| Crystal | Space group | System | experiment | Functional | Remark | Result |
|---|---|---|---|---|---|---|
| trigonal LiMgAlH₆ | P321 | - | - | HSE06 | - | electronic permittivity 3.77; refractive index 1.94; birefringence 0.036; reflectance below the gap 0.102; electronic polarisability 9.09 Å³ per formula unit |
| tetragonal In₂GeTe | I4̄2d | (001) biaxial strain, ε∥ = +1.6%, ε⊥ = 0 | - | r2SCAN | - | lowest optical phonon at the zone centre (negative if imaginary) 43.83 cm⁻¹ |
| (1 0 0) monoclinic La₄Pd₂Ag₅ surface | P2/m | t_film = 7.4 Å | - | r2SCAN | - | mean distance to the nearest neighbour 2.808 Å; distance between the film's outermost nuclei 6.054 Å; shortest distance between two atoms 2.707 Å |
| monoclinic CoPtS₄ | C2/m | - | - | r2SCAN+rVV10 | - | layer work function 6.34 eV; layer net moment 1 μB per formula unit; layer thickness between outermost nuclei 2.54 Å; layer strain when freed -2.1 %; layer spacing in the crystal 4.76 Å; shortest contact between layers 3.04 Å |
| monoclinic CoNi₃Au₂Sn₈ | Pm | - | - | HSE06 | doubtful: it includes the strain energy of another functional's geometry | formation energy -0.17 eV/atom |
| monoclinic SrAg₂RhF₈ | P2/m | - | - | r2SCAN | - | field gradient Vzz (Rh) -3.94 ×10²¹ V/m²; field gradient's asymmetry (Rh) 0.65 |
| monoclinic Hg₂TcBr₈ | C2/m | - | - | r2SCAN+rVV10 | - | mean Bader charge (Hg) 0.75 e; mean Bader charge (Tc) 1.42 e; mean Bader charge (Br) -0.37 e |
| CaAgCl3 | C2/m | - | - | r2SCAN+rVV10 | - | electron effective mass 0.61 m_e |
| LiIn2AsS2 | I-4m2 | - | - | optB88-vdW | - | hole mass (harmonic mean over directions) 0.238 m_e |
| orthorhombic AlMo₅W₃ | Imm2 | - | - | PET-OMat-S (machine-learned potential) | - | lowest optical phonon at the zone centre (negative if imaginary) 113.7 cm⁻¹ |
| tetragonal Ba₂RhCuN | P4/mmm | - | - | r2SCAN+rVV10 | - | interband ε2 (3 eV) 7.4; interband ε2 (5 eV) 3.7 |
| cubic Sr₈Ni₇H₂₄ | Pm3̄m | wavelength: 555, thickness: 200 | - | PBEsol | - | least plasma energy over polarisations 3.62 eV; ratio of the second-greatest to the greatest of the three principal plasma energies 1; reflectance at 555 nm 14 %; plasmonic quality −ε1/ε2 at 555 nm 0.00; lightness L* 45; redness a* 6 |
| tetragonal CeGdOs₂P₂O₂ | P4mm | - | - | r2SCAN | - | states at Fermi level with spin-orbit coupling 0.56 per eV per atom |
| cubic copper aluminate (CuAl₂O₄) | Fd3̄m | - | volume = 9.33 Å³/atom (diffraction) | revPBE | - | volume 9.9 Å³/atom |
| Fr2PoBr2Cl4 | I4/mmm | - | - | HSE06 | - | theoretical least direct gap 3.92 eV; theoretical band gap with spin-orbit coupling 2.57 eV; theoretical least direct gap with spin-orbit coupling 2.97 eV |
| Al₀.₄₃₇₅Ga₀.₅₆₂₅As₀.₂₅Sb₀.₇₅/In₀.₀₆₂₅Al₀.₅₆₂₅Ga₀.₃₇₅Sb heterojunction grown on InAs(001) | - | - | - | HSE06+SOC | - | electron barrier from the first layer into the second 0.233 eV; hole barrier from the first layer into the second -0.067 eV; theoretical first layer's gap 1.042 eV; theoretical second layer's gap 1.207 eV |